Formula; Symmetry; Theory; Result; expt.
CsZr18Se4S12; Cmm2; r2SCAN; "formation energy with respect to competing phases 30 meV/atom; energy of cohesion 5.87 eV atom⁻¹; Fermi-level density of states 0.24 per eV per atom"; -
Rh3Ru5; #229; PET-OMat-S (machine-learned potential); formation enthalpy 0.54 eV atom⁻¹; -
niobium(II) oxide; #221; r2SCAN; electron-phonon resistivity at 300 K 19.0 μΩ cm; resistivity 21 μΩ cm (295 K)
TiSc2Li2S6; #12; HSE06; calculated Eg 1.73 eV; -